formula	symmetry	system	experiment	functional	volume [Å³/atom]
K2Na2OSe	P4mm	-0.8% biaxial strain in the (100) plane	-	mBEEF	22.1
Mn2Tl3As2	I4/mmm	-	-	r²SCAN	24.3
MgBeZn3Se5	Imm2	-	-	HSE	22.4
TaVN	P31m	-	-	GGA-PBEsol	11.7
ScZrO2N	Ibca	-	-	r2SCAN+rVV10	12.5
Zn2Ge2P2SbAs	P1	+1.6% biaxial strain in the (001) plane	-	r²SCAN	22.9
chalcopyrite AgAlS2	I-42d	-	volume = 20.80 Å³/atom (diffraction)	GGA-PBEsol	20.7
PbHfO3	Pbam	-	volume = 14.10 Å³/atom (100 K, diffraction)	rVV10	14.5
Ti5VAu2	P-4m2	-	-	GGA-PBEsol	15.6
YAu3	Pmmn	-	-	PBE+D3	19.4
Cu2ScAlO4	P63/mmc	-	-	r²SCAN	10.5
VRhSb	F-43m	-	-	GGA-PBEsol	18.0
Na2TlNiO4	P2/m	-	-	r2SCAN+U	11.7
SmRhBi	Pnma	-	-	r²SCAN	23.1
NiCu3	Cmmm	-	-	TM	11.0
Y2RhGa3	Cm	-	-	r²SCAN	19.7